{"formula": "RbScF4", "sg": "#123", "xc": "r2SCAN", "density [g/cm³]": 3.18, "energy above competing phases [meV/atom]": 40, "cohesive energy [eV/atom]": 5.23}
{"formula": "CoIrBe2", "sg": "#225", "xc": "r2SCAN", "volume [Å³ per atom]": 10}
{"formula": "ScInN2", "sg": "#123", "case": "[001]–[110] shear strain: +1.2%", "xc": "r2SCAN", "calculated smallest direct gap [eV]": 1.292}
{"formula": "Tl2PdBrF3", "sg": "Amm2", "xc": "HSE06", "calculated least direct gap [eV]": 2.74}
{"formula": "CaMgAl", "sg": "#63", "xc": "r2SCAN", "formation energy [eV per atom]": -0.2}
{"formula": "YScAl3", "sg": "#59", "xc": "r2SCAN", "largest atomic moment [μB]": 0.25, "magnetisation [T]": 0.00, "size of the spin polarisation at Fermi level [%]": 0.0, "lead of parallel spins over the best other order [meV per magnetic atom]": -1}
{"formula": "LiAl", "sg": "Pm-3m", "experiment": "LiAl (Fd-3m): formation enthalpy -13 kcal/mol (298 K)", "xc": "PBEsol", "formation energy [eV per atom]": -0.1}
{"formula": "CdSeO4", "sg": "Cmcm", "xc": "a hybrid's calculation of manganese's light (HSE06 ΔSCF on r2SCAN+U's structure, scaled to measurement)", "energy of Mn²⁺'s emission [eV]": 2.41}
{"formula": "NbAs", "sg": "P-6m2", "experiment": "NbAs (non-centrosymmetric body-centred tetragonal (NbAs type), I41md): highest zone-centre phonon 268.2 cm⁻¹ (single crystal, 300 K, polarized micro-Raman)", "xc": "PBEsol", "remark": "without LO-TO splitting", "highest zone-center phonon frequency [cm⁻¹]": 267}
{"formula": "α-Bi2SeO5", "sg": "Aem2", "case": "+0.5% uniaxial strain along [001]", "xc": "PBE+D3(BJ)", "hole mass (harmonic mean over directions) [m_e]": 1.680, "energy relative to the unstrained cell [meV/atom]": 0.084, "uniaxial stress, positive in tension [GPa]": 0.463}
{"formula": "InGeTe3", "sg": "#162", "xc": "r2SCAN+rVV10", "density [g/cm³]": 5.94, "energy above competing phases [meV/atom]": -27, "cohesive energy [eV/atom]": 3.11}
{"formula": "cubic perovskite LiBaF3", "experiment": "optical gap 10.08 eV (single crystal, VUV absorption edge)", "xc": "GW (G0W0 from PBE)", "calculated band gap [eV]": 9.9}
{"formula": "LiMgAs", "sg": "#216", "case": "at a pressure of 5 GPa", "xc": "MS2", "calculated band gap [eV]": 1.6}
{"formula": "NaCu2S2", "sg": "#166", "xc": "r2SCAN+rVV10, from the optical spectrum", "plasma energy of the free electrons [eV]": 3.16}
{"formula": "Ca2AsBr", "sg": "P3m1", "case": "on the lattice of Cd2AsBr", "xc": "PBEsol", "lowest optical phonon at the zone centre (negative if imaginary) [cm⁻¹]": -30.97}
{"formula": "L21 CuAuZn2", "xc": "r2SCAN", "net magnetic moment [μB per atom]": 0.0}
{"formula": "Na3PaTe4", "sg": "#65", "xc": "HSE06 with spin-orbit coupling", "excess of the least direct gap over the band gap by HSE06 with spin-orbit coupling [eV]": 0.10, "narrowing of HSE06's band gap by spin-orbit coupling [eV]": 0.22}
{"formula": "NiAs-type TiAs", "sg": "P63/mmc", "xc": "PBEsol", "resistivity from phonons at 300 K (in the basal plane) [μΩ cm]": 51.70, "resistivity from phonons at 300 K (along c) [μΩ cm]": 26.11, "electron-phonon coupling constant λ": 0.353, "electrons' mean free path at 300 K [nm]": 3.536}
{"formula": "RbNa2Nb3O9", "sg": "#26", "xc": "r2SCAN", "electronic permittivity by r2SCAN": 4.85}
{"formula": "BaCo2Si2", "sg": "#139", "xc": "r2SCAN", "density [g/cm³]": 5.53, "energy above competing phases [meV/atom]": 24, "cohesive energy [eV/atom]": 4.57, "states at Fermi level [per eV per atom]": 0.29}
{"formula": "KMnF4", "sg": "#15", "xc": "r2SCAN", "remark": "the magnetic order is undecided", "net magnetic moment [μB per atom]": 0.7}
{"formula": "B1 HfC", "xc": "RPBE", "density of states within about 0.4 eV of the Fermi level [states/eV per atom]": 0.149, "Drude plasma energy (mean over directions) [eV]": 3.538, "resistivity times mean free path, ρλ (mean over directions) [10⁻¹⁶ Ω m²]": 27.57}
{"formula": "scheelite-type PbMoO4", "xc": "revTPSS", "calculated band gap [eV]": 2.6}
{"formula": "Cs2AgBiBr6", "sg": "Fm-3m", "xc": "revTPSS", "volume [Å³ per atom]": 37}
{"formula": "wurtzite AlN", "sg": "P63mc", "case": "+1.5% uniaxial strain along [11-20]", "experiment": "unstrained AlN (P63mc): volume 10.43 Å³/atom (diffraction)", "xc": "PBEsol", "volume [Å³ per atom]": 11}
{"formula": "RuPo2", "sg": "Pbcn", "case": "temperature: 300", "xc": "Boltzmann equation in PET-MAD, on a structure that the potential relaxed and DFT didn't", "share of the lattice thermal conductivity that is tunnelling between modes at 300 K by the Boltzmann equation in a learned potential [%]": 1, "share of the heat-carrying phonons' scattering that is by four-phonon collisions at 300 K by the Boltzmann equation in a learned potential [%]": 5, "free path beyond which half of the heat is carried at 300 K by the Boltzmann equation in a learned potential [nm]": 72.3}
{"formula": "Rb5Lu(O2)4", "sg": "#23", "xc": "r2SCAN", "volume [Å³ per atom]": 22}
{"formula": "Cs2HgSnF6", "sg": "#225", "xc": "r2SCAN", "density [g/cm³]": 4.95, "cohesive energy [eV/atom]": 3.66}
{"formula": "Cd2SeS", "sg": "#8", "xc": "PBE", "volume [Å³ per atom]": 28}
{"formula": "Y2ScAlN4", "sg": "#166", "xc": "PBEsol", "calculated band gap [eV]": 0.2}
{"formula": "Ag2HfBr6", "sg": "#148", "xc": "HSE06", "calculated band gap [eV]": 3.4}
{"formula": "zinc-blende CdTe", "sg": "F-43m", "case": "at 3 GPa", "experiment": "CdTe (sphalerite, F-43m) at ambient pressure: band gap 1.5 eV (at Γ)", "xc": "PBEsol", "calculated smallest direct gap [eV]": 0.829}